Sn₂ZrS₂Se₄ in C2/m | r2SCAN+rVV10+SOC | volume 25 Å^3/atom
TiSrSi₂O₇ in Cmcm | r²SCAN | volume 12 Å^3/atom
Al₂Co₄MoTa in P4/mmm | OFR2 | volume 13 Å^3/atom
ZnLi₂GeS₂Se₂ in Fmm2 | LDA | volume 21 Å^3/atom
hexagonal close-packed Al | EAM (force field) | volume 17 Å^3/atom [experiment: Al (Fm-3m): volume = 16.60 Å³/atom (diffraction)]
Pb₅BaTe₆ in C2/m | r2SCAN+rVV10 | volume 36 Å^3/atom
Sn₃Se₄ in C2/m | r2SCAN+rVV10 | volume 27 Å^3/atom
Pt₃Pd₂Ni in C2/c | r²SCAN | volume 15 Å^3/atom
Al₂Ba₅Ge₇ in C2/m | r²SCAN | volume 29 Å^3/atom
Zn2InSb2 in I4/mmm, +2.4% biaxial strain in the (110) plane | HSE06 | volume 26 Å^3/atom
Ce₂LaNa₃Se₆ in C2/m | r2SCAN+rVV10 | volume 28 Å^3/atom
SnFe₆Sb in P6̄m2 | r²SCAN | volume 14 Å^3/atom